Simulation summary

With r2SCAN, we obtain for alpha-PbO2-type GeO2 (space group Pbcn) (+3% shear strain between [010] and [100]) a lowest zone-centre optic mode frequency (negative when imaginary) of 197.1 1/cm, a one-third of the trace of the high-frequency dielectric tensor of 4.109 and an orientationally averaged refractive index in the long-wavelength limit of 2.027. Measurements on unstrained GeO2 (P42/mnm) find an electronic permittivity of 4.4 (along c). Measurements on unstrained GeO2 (quartz, P3121) find a refractive index of 1.735.
Calculations on SnSiP2 (space group I-42d) (on the lattice of ZnSiP2) with r2SCAN yield a lowest zone-centre optic mode frequency (negative when imaginary) of -131.6 1/cm.
Calculations on Mg6Ag2Pd (space group P-3m1) with PBEsol yield a lowest zone-centre optic mode frequency (negative when imaginary) of 50.22 1/cm, a phonon-induced electrical resistivity parallel to the basal plane at 300 K of 5.349 μΩ·cm, a c-axis ρ_e-ph at 300 K of 6.620 μΩ·cm, a λ of 0.259 and an electron MFP at 300 K of 19.15 nm.
Calculations on Sc4S (space group R-3m) with MACE-MPA-0 (machine-learned potential) yield a lowest zone-centre optic mode frequency (negative when imaginary) of 72.86 1/cm.
Calculations on MoW₂AlN₄ (space group P3m1) with PBEsol yield a lowest zone-centre optic mode frequency (negative when imaginary) of 47.68 1/cm.
Calculations on In₂C₃N₆ (space group C2/m) (uniaxial strain ε = +1.5% along [100]) with PBEsol yield a lowest zone-centre optic mode frequency (negative when imaginary) of 53.81 1/cm.
Calculations on V₂WIn (space group P4/mmm) with PET-OMat-S (machine-learned potential) yield a lowest zone-centre optic mode frequency (negative when imaginary) of 119.7 1/cm.
With PBEsol, we obtain for ordered Zr₀.₅Ti₀.₅GeTe (space group P4mm) a lowest zone-centre optic mode frequency (negative when imaginary) of 97.42 1/cm.
With HSE06, we obtain for ZnPd₂Cu (space group Fm3̄m) (-1.6% (110) biaxial strain) a lowest zone-centre optic mode frequency (negative when imaginary) of 153.1 1/cm.
Calculations on ordered Ga₀.₇₅Al₀.₂₅P (space group R3m) with PBEsol yield a lowest zone-centre optic mode frequency (negative when imaginary) of 63.89 1/cm, a direction-averaged lattice contribution to the thermal conductivity at 300 K of 49.87 W/(m K), an in-plane (⊥ c) lattice thermal conductivity at 300 K of 55.57 W/(m K) and a mean phonon thermal conductivity κ_ph at 300 K, excluding phonon-isotope scattering of 52.01 W/(m K).
Calculations on B₈P₃As₄Sb (space group Pm) with r2SCAN yield a lowest zone-centre optic mode frequency (negative when imaginary) of 108.1 1/cm.
Calculations on MnFe₃ (space group P6₃/mmc) with r2SCAN yield a lowest zone-centre optic mode frequency (negative when imaginary) of 46.88 1/cm.
With r2SCAN, we obtain for ordered AlP₀.₂As₀.₆Sb₀.₂ (space group R3m) a lowest zone-centre optic mode frequency (negative when imaginary) of 48.27 1/cm, a direction-averaged lattice contribution to the thermal conductivity at 300 K of 38.19 W/(m K), an in-plane (⊥ c) lattice thermal conductivity at 300 K of 46.11 W/(m K) and a mean phonon thermal conductivity κ_ph at 300 K, excluding phonon-isotope scattering of 38.50 W/(m K).
With SevenNet-l3i5 (machine-learned potential), we obtain for Pb₂SnMgTe₄ (space group C2/m) a lowest zone-centre optic mode frequency (negative when imaginary) of 37.40 1/cm.
Calculations on TiAl3-type TaNi₃ (+2.4% (100) biaxial strain, out-of-plane dimension fixed) with r2SCAN yield a lowest zone-centre optic mode frequency (negative when imaginary) of 148.5 1/cm.
Calculations on Ba₂HgGe (space group Fm3̄m) (in the Sr₂HgGe lattice) with PBEsol yield a lowest zone-centre optic mode frequency (negative when imaginary) of 71.33 1/cm.
With PET-OMat-S (machine-learned potential), we obtain for AlZn₃ (space group R3̄m) (-1.5% (0001) biaxial strain) a lowest zone-centre optic mode frequency (negative when imaginary) of 98.02 1/cm.
With r2SCAN, we obtain for Be₂CdZn₂S₅ (space group R3m) (pressurized to 4 GPa) a lowest zone-centre optic mode frequency (negative when imaginary) of 39.74 1/cm, a one-third of the trace of the high-frequency dielectric tensor of 5.349, an orientationally averaged refractive index in the long-wavelength limit of 2.313 and an extraordinary minus ordinary refractive index of 0.077.
With MACE-MPA-0+D3(BJ) (machine-learned potential), we obtain for AuBGeO₄ (space group I4̄) a lowest zone-centre optic mode frequency (negative when imaginary) of 52.39 1/cm.
With rVV10, we obtain for SO2 (space group P212121) (+3% shear strain between [001] and [010]) a lowest zone-centre optic mode frequency (negative when imaginary) of 58.37 1/cm.
Calculations on SrMgTl₂Cl₆ (space group R3̄) with GAM yield a lowest zone-centre optic mode frequency (negative when imaginary) of 20.90 1/cm, a one-third of the trace of the high-frequency dielectric tensor of 3.128, an orientationally averaged refractive index in the long-wavelength limit of 1.768 and an extraordinary minus ordinary refractive index of -0.027.
Calculations on Au₄O₃ (space group I4₁/amd) with PBEsol yield a lowest zone-centre optic mode frequency (negative when imaginary) of -174.0 1/cm.
With HSE06, we obtain for La₂NiZn (space group Amm2) (+3% (001) biaxial strain) a lowest zone-centre optic mode frequency (negative when imaginary) of 25.11 1/cm.
With HSE06, we obtain for MgAgP (space group P4/nmm) a lowest zone-centre optic mode frequency (negative when imaginary) of 60.57 1/cm.
Calculations on LaCuSnS3 (space group Ama2) with PET-OMat-S (machine-learned potential) yield a lowest zone-centre optic mode frequency (negative when imaginary) of 36.40 1/cm.
With HSE06, we obtain for Sr₂Zn₂BiSbF₂ (space group P4mm) (in the Ba₂Zn₂BiSbF₂ lattice) a lowest zone-centre optic mode frequency (negative when imaginary) of 22.72 1/cm.
Calculations on Ga₃NPSb (space group P3m1) with HSE06 yield a lowest zone-centre optic mode frequency (negative when imaginary) of 49.71 1/cm.
Calculations on In₅N₂P₃ (space group Cm) with PBEsol yield a lowest zone-centre optic mode frequency (negative when imaginary) of 58.10 1/cm.
Calculations on Mn₂F₃I (space group Cm) with HSE06+D3 (remark: not the ground state) yield a lowest zone-centre optic mode frequency (negative when imaginary) of -47.81 1/cm.
With LDA, we obtain for CsH2N (space group Cm) (+2% biaxial strain in the (100) plane) a lowest zone-centre optic mode frequency (negative when imaginary) of 41.57 1/cm.
With PET-OMat-S (machine-learned potential), we obtain for VTiSi (space group P4/nmm) a lowest zone-centre optic mode frequency (negative when imaginary) of 116.9 1/cm.
Calculations on HfSn₂O₆ (space group P3̄1m) (uniaxial strain ε = -1.2% along [0001]) with HSE06 yield a lowest zone-centre optic mode frequency (negative when imaginary) of 106.8 1/cm.